First-principles data

When free holes in M'-yttrium tantalate is calculated with HSE06+SOC, the largest ratio of power factor to scattering time at 300 K is 7.0 ×10¹⁰ W/(m K² s), the largest ratio of power factor to scattering time at 600 K is 22 ×10¹⁰ W/(m K² s) and the largest ratio of power factor to scattering time at 900 K is 34 ×10¹⁰ W/(m K² s).

We ran MS0 on germanium disulfide (P4_2/nmc) (remark: doubtful: it includes the strain energy of another functional's geometry) and found that its energy relative to the I-42d phase is 37.16 meV per atom.

When Pd9Co3Te8 (R32) is calculated with r2SCAN, the density is 8.58 g cm⁻³, the energy above the lowest-energy combination of other phases is 68 meV per atom, the atomization energy per atom is 3.72 eV/atom and the N(EF) is 0.44 per eV per atom.

We ran LDA on GaLi3P2O8 (C2/m) and found that its harmonic mean of the directional hole effective masses is 1.814 mₑ.

When Hg2PoTe (P4/mmm) (uniaxial [110] strain of +1%) is calculated with HSE12 (remark: without LO-TO splitting), the highest-frequency Γ mode without LO–TO splitting is 104 cm-1.

When AuCa2C (Cmcm) is calculated with PET-MAD-S 1.6 (machine-learned potential), the E_form is 0.01 eV/atom.

We ran r2SCAN+rVV10 on CrCuCsTe2Se (P2_1/m) and found that its absolute value of eQV_zz/h at the copper nucleus is 17.6 MHz, its highest-frequency Cu NQR line is 9.25 MHz, its principal EFG component Vzz at the Cr site is 1.07 ×10²¹ V/m², its quadrupole asymmetry parameter for chromium is 0.31, its absolute value of eQV_zz/h at the chromium nucleus is 3.88 MHz and its highest-frequency Cr NQR line is 1.97 MHz.

When Au4Sn2GeBi (I4/mmm) is calculated with r2SCAN, the orbital-resolved DOS at EF for Au 5d (eV⁻¹ per Au atom) is 0.10, the orbital-resolved DOS at EF for Sn 5s (eV⁻¹ per Sn atom) is 0.081, the orbital-resolved DOS at EF for Sn 5p (eV⁻¹ per Sn atom) is 0.59, the orbital-resolved DOS at EF for Ge 4s (eV⁻¹ per Ge atom) is 0.049, the orbital-resolved DOS at EF for Ge 4p (eV⁻¹ per Ge atom) is 0.68 and the orbital-resolved DOS at EF for Bi 6s (eV⁻¹ per Bi atom) is 0.033.

We ran PBEsol on SnInNaF6 (P312) and found that its calculated bandgap is 2.78 eV.

We ran MACE-MPA-0 (machine-learned potential) on Sc2SbSe (P4/mmm) and found that its V/N is 23.2 Å3/atom.

When the Mg_Al-Ca_Al associate in sapphire (alumina) is calculated with r2SCAN (remark: the host may rearrange around Ca_Al–Mg_Al(+1)), the binding energy for Ca_Al[+] + Mg_Al[0] → (Ca_Al-Mg_Al)[+] (energy released on pairing) is 0.42 eV.

When AuPdLa4 (P4/mcc) is calculated with r2SCAN, the modulus of rigidity is 14.2 GPa, the Young's modulus is 38.9 GPa, the Poisson's ratio is 0.37, the density is 7.85 g cm⁻³, the bulk modulus −V(∂P/∂V) is 47.8 GPa and the universal anisotropy index (5G_V/GR + KV/KR − 6) is 0.20.

We ran PBEsol+SOC on Re_Si in tetragonal silicon disulfide (1 of 8 replaced) and found that its net magnetic moment of the simulation cell (spin only) is 0.950 μ_B, its largest local spin magnetic moment μ_spin is 0.548 μ_B and its maximum magnitude of the site-projected orbital moment is 0.011 μ_B.

We ran r2SCAN, against HSE06's band edges on H_i in Al4Ga2O9 (P-3c1) and found that its donor energy level below the bottom of the conduction band is 1.60 eV, its acceptor ionization energy is 5.02 eV, its depth of the defect's deepest level from the nearer band edge is 1.60 eV and its E_f(H_i⁺) at the VBM referenced to H2(g) is -1.76 eV.

When free holes in barium tungstate (P2_1/c) is calculated with HSE06+SOC (remark: The holes are so heavy that they may hop rather than move in bands, which the calculation assumes), the largest ratio of power factor to scattering time at 300 K is 3.7 ×10¹⁰ W/(m K² s).

When In3Hg4Li4 (P2/m) is calculated with r2SCAN, the real permittivity ε′ at 633 nm is -19 and the imaginary part of the dielectric function at 633 nm is 15.

When Pd5Co (R32) (under 6 GPa) is calculated with MS-PBEl, the V/N is 13.8 Å3/atom.

When SnCoLa3 (P-1) is calculated with r2SCAN, the shortest La–Co distance is 2.38 angstrom and the shortest Co–Sn distance is 2.71 angstrom.

When H_i in Ruddlesden-Popper HfSr2O4 is calculated with r2SCAN with HSE06 band edges (remark: The perfect crystal gains by a distortion that a defect or a carrier set off in another calculation, so it is probably unstable at 0 K, and these numbers are for the undistorted form), the ε(+/-) − Ev is 3.18 eV and the Ec − ε(+/-) is 2.08 eV.

When WNbCsO6 (Imma) is calculated with r2SCAN, the principal EFG component Vzz at the Cs site is -0.26 ×10²¹ V/m², the quadrupole asymmetry parameter for cesium is 0.54, the absolute value of eQV_zz/h at the cesium nucleus is 0.021 MHz, the highest-frequency Cs NQR line is 0.004 MHz, the principal EFG component Vzz at the Nb site is -6.14 ×10²¹ V/m² and the quadrupole asymmetry parameter for niobium is 0.49.

We ran r2SCAN-L on MoP2 (Cmc21) (-1% uniaxial strain along [100]) and found that its V/N is 14.8 Å3/atom.

We ran TASK on ordered Mg0.2Cd0.8Te (I-4m2) ((001) plane strained biaxially by -2%) and found that its calculated bandgap is 2.25 eV.

We ran r2SCAN on Mn5Si3 (P6_3/mcm) ((0001) plane strained biaxially by +1%) and found that its V/N is 11.1 Å3/atom. Experimentally, unstrained Mn5Si3 (P63/mcm) has a volume of 12.38 Å³/atom (diffraction).

We ran r2SCAN on Cd4Mg2Sr (I4/mmm) and found that its ρλ along the worst axis is 20.5 ×10⁻¹⁶ Ω m².